DFT results

1T-platinum(IV) sulfide was studied in vdW-DF2, where its average volume per atom equals 21.4 Å³ per atom. Experiment gives it a volume of 18.26 Å³/atom (diffraction).

monoclinic Al4CdO7 in C2/c, No. 15 (absolute temperature 300 K) was studied in r²SCAN, where its 50% thermal conductivity accumulation frequency equals 65 1/cm and its 90% thermal conductivity accumulation frequency equals 304 1/cm.

Within r2SCAN+rVV10, BaSrMnS3 in Pnma (at 300 K) is found to have a median mean free path Λ of thermal energy carriers of 32 nm, a median vg of heat-carrying phonons of 2.4 km s⁻¹ and a median lifetime of the phonons responsible for heat conduction of 12 ps.

monoclinic BaBiPt in C2/m, No. 12 was studied in r2SCAN+rVV10, where its real relative permittivity (n² − k²) at 633 nm equals 3.0 and its imaginary permittivity ε″ at 633 nm equals 13.

Within r2SCAN+U+rVV10, Na2Ni(C5O5)2·6H2O in P-1 is found to have a single-crystal elastic constant C45 of 2.9 GPa, a single-crystal elastic constant C46 of 1.3 GPa and a single-crystal elastic constant C56 of -1.0 GPa.

hexagonal PtSb3Zr5 in P6_3/mcm, No. 193 was studied in r²SCAN, where its free-carrier plasma energy without interband screening equals 2.78 eV, its lowest bare plasma energy over all polarisations equals 2.11 eV, its lowest plasmon energy equals 16.84 eV, its −ε1/ε2 at 633 nm equals 0.02, its absorptance averaged over the solar spectrum in the opaque limit equals 45 % and its luminous transmittance T_lum for a 10 nm thin film equals 28 %.

Within r²SCAN, Ce3Pb2Sn5 in Cmmm is found to have a magnetic moment of 0.32 μ_B/atom.

orthorhombic Al5Mg7Sr in Imm2, No. 44 was studied in r²SCAN, where its plasma energy ħω_p equals 4.94 eV, its rms electron group velocity at EF equals 7.24 ×10⁵ m/s, its electrical resistivity times electron MFP equals 15.5 ×10⁻¹⁶ Ω m², its smallest intraband plasma frequency equals 4.14 eV, its maximum Drude plasma frequency equals 5.78 eV and its resistivity × MFP along the best axis equals 12.1 ×10⁻¹⁶ Ω m².

Within r2SCAN+rVV10, tetragonal Bi3InPd4Sr2 in P-4m2, No. 115 is found to have a wavelength of the reflectance dip of 460 nm and a reflectance at the dip of 28 %.

GaSiO3 in P-31m was studied in r²SCAN, where its vibrational free energy at 50 K equals 91 meV per atom, its vibrational free energy at 100 K equals 90 meV per atom, its vibrational free energy at 200 K equals 86 meV per atom, its vibrational free energy at 298 K equals 75 meV per atom, its vibrational free energy at 600 K equals 13 meV per atom and its vibrational free energy at 1000 K equals -121 meV per atom.

monoclinic LaMnOSe2 in C2/m, No. 12 was studied in r²SCAN, where its La-site Vzz equals 9.61 ×10²¹ V/m², its EFG asymmetry parameter η at the La site equals 0.17, its La quadrupolar coupling constant CQ (absolute value) equals 47.9 MHz, its highest La NQR frequency equals 10.2 MHz, its O-site Vzz equals 4.13 ×10²¹ V/m² and its EFG asymmetry parameter η at the O site equals 0.12.

Within r2SCAN+rVV10 with HSE06 band edges, the cubic PbTe(100)/cubic InSb(100) interface is found to have a barrier height for holes going from PbTe to InSb of -0.478 eV.

tetragonal AuInSb in I4mm, No. 107 was studied in MACE-MPA-0 (machine-learned potential), where its average volume per atom equals 24.1 Å³ per atom.

tetragonal AuNa2O4P in I-42m, No. 121 was studied in GGA-PBEsol, where its theoretical min. direct gap equals 1.284 eV.

Within r²SCAN, BaPd4Ga4 in I4/m is found to have a Ga 4p electron count per atom (filled states) of 2.2 and a mean energy of the filled gallium 4p states measured from the Fermi level of -3.11 eV.

K3Mg2PuCl9 in P-3m1 was studied in r2SCAN+U, where its hull distance equals 60 meV per atom and its calculated density equals 2.87 g/cc.

Interstitial H in MgBeSn2As4 in I-4 was studied in r2SCAN+rVV10 with HSE06 band edges, where its ZPL position for electron capture by a center of charge 0 equals 0.66 eV, its Franck–Condon shift for electron capture at charge 0 equals 0.54 eV, its mean phonon energy Eph for capture of an electron by the 0 charge state equals 51 meV and its classical NMP barrier (e⁻ capture, initial charge state 0) equals 0.01 eV.

tetragonal Al4BaCoSi2 in P4/mmm, No. 123 was studied in r²SCAN, where its interband contribution to ε2 at 3 eV equals 17 and its interband contribution to ε2 at 5 eV equals 10.

Within HSE06 + spin-orbit coupling, p-type transport in monoclinic AsBe2P3Si2 in C2, No. 5 is found to have a thermoelectric power at 900 K and a carrier density of 1e+18 cm⁻³ of 682 μV/K, a thermoelectric power at 900 K and a carrier density of 1e+19 cm⁻³ of 484 μV/K, a thermoelectric power at 900 K and a carrier density of 1e+20 cm⁻³ of 290 μV/K and a thermoelectric power at 900 K and a carrier density of 1e+21 cm⁻³ of 122 μV/K.

Within r2SCAN+rVV10, orthorhombic H4SiTe in Amm2, No. 38 is found to have an electron effective mass for density of states calculations of 0.77 m₀, a CB effective density of states at room temperature of 1.7e+19 per cm³, a splitting between the lowest and second-lowest conduction bands of 1.32 eV, a mh* of 1.3 m₀, a hole DOS mass mdh of 1.4 m₀ and an effective density of states for holes at room temperature of 4.3e+19 per cm³.

Within r2SCAN + spin-orbit coupling, p-type transport in tetragonal MgNi2Sb2Ti in I-42d, No. 122 (remark: The undoped crystal's own electrons and holes change the coefficient by 10 μV/K or more up to 10¹⁹ per cm³ at 600 K and up to 10²⁰ at 900 K, and the second set's often at heavier doping and lower temperature too. Those values hang on the gap, and on giving electrons and holes the same relaxation time. HSE06 gives these bands a gap of 0.54 eV) is found to have a thermoelectric power at 900 K and a carrier density of 1e+18 cm⁻³ of 92 μV/K, a thermoelectric power at 900 K and a carrier density of 1e+19 cm⁻³ of 170 μV/K, a thermoelectric power at 900 K and a carrier density of 1e+20 cm⁻³ of 315 μV/K and a thermoelectric power at 900 K and a carrier density of 1e+21 cm⁻³ of 167 μV/K.

tetragonal PtS(110) covered by tetragonal Hf3Te2(001) was studied in r2SCAN+rVV10 (remark: this method failed a lab check: work of separation), where its work of separation (WoS) equals 0.64 J m-2.

Pd8CuGe2 in Immm was studied in r²SCAN, where its Ge quadrupolar coupling constant CQ (absolute value) equals 7.68 MHz and its highest Ge NQR frequency equals 1.27 MHz.

trigonal AgF6Te in P-31c, No. 163 was studied in r²SCAN, where its wavelength of the reflectance dip equals 490 nm and its reflectance at the dip equals 0.0 %.

cubic Ba2CdO6Se in Fm-3m, No. 225 was studied in PBEsol+D3(BJ) (remark: doubtful: so small a gap may close between the k-points), where its theoretical energy gap equals 0.04 eV.

a-SiN:H (58 at.% Si, 30 at.% N and 12 at.% H, 2.165 g/cm3) was studied in r2SCAN+rVV10 (remark: a learned potential made the glass), where its Cahill–Pohl κ_min at room temperature equals 1.2 W m-1 K-1, its high-temperature amorphous limit of thermal conductivity (Cahill–Pohl) equals 1.5 W m-1 K-1, its longitudinal acoustic (LA) sound velocity vLA equals 7.50 km s⁻¹ and its vT equals 4.51 km s⁻¹.

Within GGA-PBEsol, triclinic Cu2S3SeSnZn in P1, No. 1 is found to have a ΔEf of -0.46 eV per atom.

SrGaAs in Pnma (at 600 K) was studied in r2SCAN+rVV10, where its 50% thermal conductivity accumulation frequency equals 49 1/cm and its 90% thermal conductivity accumulation frequency equals 122 1/cm.

Within r²SCAN, cubic CoCr3 in Pm-3n, No. 223 is found to have a slope of ln(magnetic moment) vs. ln(volume) of 3.64 and a B of 133 GPa.

Within r²SCAN, the (100) surface of Y3Si2O8Cl in Pnma (ending in YO2 over 2 O) is found to have a γ_surf of 1.14 J m-2.

bulk Janus 3R-molybdenum sulfide selenide was studied in r2SCAN+rVV10, where its average Mo vibrational frequency ωav equals 239 1/cm, its average Se vibrational frequency ωav equals 193 1/cm and its average S vibrational frequency ωav equals 314 1/cm.

trigonal AgCl6NpTl in P-31c, No. 163 was studied in r2SCAN+U, where its nearest-neighbour Np–Cl distance equals 2.63 angstrom, its nearest-neighbour Ag–Cl distance equals 2.76 angstrom and its nearest-neighbour Tl–Cl distance equals 3.19 angstrom.